{"formula": "θ-Al2O3", "sg": "C2/m, #12", "case": "pair made of O-site F and Al-site Ga", "xc": "r2SCAN meta-GGA", "(1+/1-) level relative to the valence band maximum [eV]": 4.35}
{"formula": "LaMoN3", "sg": "Pna21, #33", "xc": "r2SCAN meta-GGA", "bulk modulus [GPa]": 100}
{"formula": "a-Si13C87 (at.%, ρ = 2.571 g/cm³)", "xc": "r2SCAN+rVV10", "remark": "a learned potential made the glass; this method failed its lab check; its conductivities tend to be low", "Allen-Feldman thermal conductivity at 100 K [W m⁻¹ K⁻¹]": 0.450, "Allen-Feldman thermal conductivity at 150 K [W m⁻¹ K⁻¹]": 0.783, "Allen-Feldman thermal conductivity at 200 K [W m⁻¹ K⁻¹]": 1.08, "Allen-Feldman thermal conductivity at 250 K [W m⁻¹ K⁻¹]": 1.32, "Allen-Feldman thermal conductivity at 400 K [W m⁻¹ K⁻¹]": 1.80, "Allen-Feldman thermal conductivity at 500 K [W m⁻¹ K⁻¹]": 1.98}
{"formula": "ilmenite ZnSnO3", "xc": "r2SCAN+SOC", "band gap Eg including spin-orbit coupling (r2SCAN) [eV]": 2.21, "measured": "band gap = 3.7 eV (powder, optical absorption)"}
{"formula": "TiNbRu", "sg": "Cmcm, #63", "xc": "r2SCAN meta-GGA", "avg. Bader vol. (Ti) [Å³]": 9.9, "avg. Bader vol. (Nb) [Å³]": 16.2, "avg. Bader vol. (Ru) [Å³]": 20.9}
{"formula": "Zr2RuGa3", "sg": "Cm, #8", "xc": "r2SCAN meta-GGA", "elastic shear modulus [GPa]": 49, "tensile modulus [GPa]": 129}
{"formula": "TlLiCu2Br4", "sg": "I222", "xc": "vdW-DF-C09", "wavenumber of the lowest-lying optical phonon at the Brillouin zone centre (negative if imaginary) [1/cm]": 22.82}
{"formula": "tetragonal copper aluminum ditelluride (001) on tetragonal cadmium tin arsenide (100), coincidence cell 2", "xc": "r2SCAN+rVV10", "remark": "not checked against measurements", "valence band discontinuity ΔEv (positive if higher in CuAlTe2) [eV]": 0.55, "conduction band discontinuity ΔEc (positive if higher in CuAlTe2) [eV]": 2.11}
{"formula": "HoRu2P2", "sg": "I4/mmm, #139", "xc": "r2SCAN meta-GGA", "worst-axis resistivity scaling figure of merit ρ0 × λ [×10⁻¹⁶ Ω m²]": 19.7}
{"formula": "Ba3Ge6O12N2", "sg": "P-3, #147", "xc": "r2SCAN meta-GGA", "energy spacing of the two uppermost valence bands [eV]": 0.01}
{"formula": "Sc2Zn2Ga", "sg": "P4/mbm, #127", "xc": "r2SCAN meta-GGA", "electron occupation of the 3d subshell per scandium atom": 2.0, "occupied Sc 3d band center relative to the Fermi level [eV]": -1.24, "electron occupation of the 3d subshell per zinc atom": 9.9, "occupied Zn 3d band center relative to the Fermi level [eV]": -7.31, "electron occupation of the 4s subshell per gallium atom": 1.4, "occupied Ga 4s band center relative to the Fermi level [eV]": -6.48}
{"formula": "NaCl-type NdBi", "xc": "r2SCAN+rVV10", "real part ε1 of the complex permittivity for 633 nm light": 9.0, "absorptive part ε2 of the complex permittivity for 633 nm light": 12}
{"formula": "LaMg5Cu2", "sg": "Immm, #71", "xc": "r2SCAN meta-GGA", "remark": "metallic, and in good metals electrons carry most of the heat", "Pugh's ratio B/G": 2.19, "longitudinal acoustic velocity [km/s]": 4.71, "shear sound velocity [km/s]": 2.51, "mean sound velocity vm [km/s]": 2.80, "θ_Debye [K]": 299, "minimum lattice thermal conductivity κ_min [W m⁻¹ K⁻¹]": 0.69}
{"formula": "δ-NbNi3", "xc": "r2SCAN meta-GGA", "D(E) averaged from about 0.2 eV below to about 0.2 eV above EF [states/eV per atom]": 0.622, "modulus of rigidity (Hill average) [GPa]": 84.52, "polycrystalline Young's modulus (Hill) [GPa]": 226.0, "Poisson's ratio (Voigt–Reuss–Hill average)": 0.337, "isotropic aggregate VP [km/s]": 6.085, "transverse elastic wave velocity in the polycrystal [km/s]": 3.019}
{"formula": "Ba9Sn5Br16", "sg": "P3m1, #156", "xc": "r2SCAN meta-GGA", "lowest plasma energy ħω_p over all polarisations [eV]": 0.00, "Ep,mid/Ep,max of the three principal plasma energies": 1, "solar absorption efficiency of a flat surface [%]": 64, "daylight transmittance at a film thickness of 200 nm [%]": 2, "Q_LSP (−ε′/ε″) at 555 nm": 0.00, "555 nm reflectivity [%]": 28}
{"formula": "Ti4Nb7Mo", "sg": "I4/mmm, #139", "xc": "HSE06 hybrid DFT", "wavenumber of the lowest-lying optical phonon at the Brillouin zone centre (negative if imaginary) [1/cm]": -109.7}
{"formula": "MnAl", "sg": "Pm-3m, #221", "xc": "r2SCAN meta-GGA", "D(E) averaged from about 0.2 eV below to about 0.2 eV above EF [states/eV per atom]": 0.508, "mean magnitude of the group velocity on the Fermi surface [10⁵ m/s]": 5.506, "spin polarisation in the vicinity of the Fermi level [%]": -43.16, "max. atomic spin moment ms [μ_B]": 3.368, "measured": "MnAl (τ, P4/mmm): ordered moment = 1.94 μB (for Mn)"}
{"formula": "La5Zr3N8", "sg": "R-3m", "xc": "r2SCAN meta-GGA", "reflectance (λ = 450 nm) [%]": 23, "reflectance (λ = 550 nm) [%]": 16, "reflectance (λ = 633 nm) [%]": 10, "reflectance (λ = 650 nm) [%]": 9}
{"formula": "Mg2Zn5Se2Te5", "sg": "R3m", "xc": "r2SCAN meta-GGA", "enthalpy of formation [eV atom⁻¹]": -0.78}
{"formula": "BiMg2O2(PO4)", "sg": "Pnma, #62", "case": "Mg vacancy, Wyckoff 4c, x = 0.41, y = 0.25, z = 0.8, in the chemical potential limit that most favors the defect", "xc": "r2SCAN with HSE06 band edges", "remark": "further charges may be stable", "defect formation energy at the valence band maximum (q = +2) [eV]": 2.26, "defect formation energy at the valence band maximum (q = +1) [eV]": 3.15, "defect formation energy at the valence band maximum (q = 0) [eV]": 4.42, "defect formation energy at the valence band maximum (q = -1) [eV]": 4.85, "defect formation energy at the valence band maximum (q = -2) [eV]": 6.73}
{"formula": "Sc6NiBi2", "sg": "P-62m, #189", "xc": "r2SCAN meta-GGA", "Fermi-level DOS projected onto Sc 3d orbitals (per eV per Sc atom)": 0.81, "Fermi-level DOS projected onto Ni 3d orbitals (per eV per Ni atom)": 0.26, "Fermi-level DOS projected onto Bi 6s orbitals (per eV per Bi atom)": 0.008, "Fermi-level DOS projected onto Bi 6p orbitals (per eV per Bi atom)": 0.054}
{"formula": "Ba5InAl5", "sg": "P-6m2, #187", "xc": "r2SCAN meta-GGA", "average Bader charge of Ba [e]": 1.04, "average Bader charge of In [e]": -1.88, "average Bader charge of Al [e]": -0.66}
{"formula": "K2AuBr7", "sg": "I4/mmm, #139", "xc": "r2SCAN+rVV10", "volume [A^3/atom]": 34.6}
{"formula": "BiSb3Te6", "sg": "P21/m, #11", "case": "Te vacancy, crystallographic site 2e, x/a = 0.57, y/b = 0.25, z/c = 0.89", "xc": "r2SCAN+rVV10 with HSE06 band edges", "remark": "further charges may be stable", "zero-phonon transition energy for electron capture by the q = +1 defect [eV]": 0.35, "Franck–Condon shift for electron capture at charge +1 [eV]": 0.22, "average vibrational quantum for electron capture by a centre of charge +1 [meV]": 11, "Huang–Rhys factor (lower bound) for electron capture in the +1 charge state": 20.2, "classical ΔEb for nonradiative electron capture at charge +1 [eV]": 0.02}
{"formula": "NiGa2Sb3", "sg": "P3m1, #156", "xc": "PET-MAD, harmonic, on a structure that the potential relaxed and DFT didn't", "minimum optical mode frequency at Γ from a machine-learning force field (MLFF, imaginary modes negative) [1/cm]": 6, "highest Γ-point phonon frequency without LO-TO splitting (machine-learning potential) [1/cm]": 284, "lowest phonon frequency at cell-doubling wavevectors from a machine-learning potential (negative if imaginary) [1/cm]": 3, "frequency of the most unstable phonon mode with a machine-learned interatomic potential (negative, or 0 if all modes are stable) [1/cm]": 0, "MLIP maximum phonon frequency [1/cm]": 284, "average phonon frequency from a machine-learning interatomic potential [1/cm]": 142}
{"formula": "Ba2ZnHfS5", "sg": "Cmc21, #36", "xc": "r2SCAN+rVV10", "Ba a-axis RMS displacement at 298 K [angstrom]": 0.087, "u_rms(Ba) along b at 298 K [angstrom]": 0.107, "rms thermal displacement of Ba atoms parallel to c at 298 K [angstrom]": 0.112, "Zn a-axis RMS displacement at 298 K [angstrom]": 0.105, "u_rms(Zn) along b at 298 K [angstrom]": 0.137, "rms thermal displacement of Zn atoms parallel to c at 298 K [angstrom]": 0.119}
{"formula": "MgHgSn2P4", "sg": "I-4, #82", "xc": "HSE06 hybrid DFT", "computed minimum direct energy gap [eV]": 1.29, "computed band-gap energy (incl. SOC) [eV]": 1.26}
{"formula": "MgNiSn2", "sg": "Cmcm, #63", "xc": "r2SCAN meta-GGA", "elastic constant C44 [GPa]": 12.5, "elastic constant C55 [GPa]": 38.2, "elastic constant C66 [GPa]": 7.0}
{"formula": "Pd3CuAu", "sg": "C2/c, #15", "xc": "HSE06 hybrid DFT", "computed Eg [eV]": 0.00}
{"formula": "Na2LaPuO6", "sg": "P21/c, #14", "xc": "r2SCAN shifted to the HSE06 gap", "lowest photon energy with direct absorption coefficient α_dir ≥ 1 μm⁻¹ [eV]": 3.42, "computed onset–gap separation (E_onset − E_gap) [eV]": 0.10, "lowest photon energy with direct absorption coefficient α_dir ≥ 10 μm⁻¹ [eV]": 3.51, "optical absorption coefficient for vertical transitions at a wavelength of 589 nm [per μm]": 0.00, "ideal solar cell efficiency for a 0.5 μm thick absorber with direct absorption only [%]": 1.6}
{"formula": "Rb2AgAs3Se6", "sg": "P21/c", "case": "Ag vacancy, in the growth that favours it most", "xc": "r2SCAN+rVV10 with HSE06 band edges", "remark": "further charges may be stable", "defect formation energy at the valence band maximum (q = 0) [eV]": 0.61, "defect formation energy at the valence band maximum (q = -1) [eV]": 1.19}
{"formula": "Ti2VO5", "sg": "C2/c, #15", "xc": "r2SCAN+U", "volume [A^3/atom]": 10.7}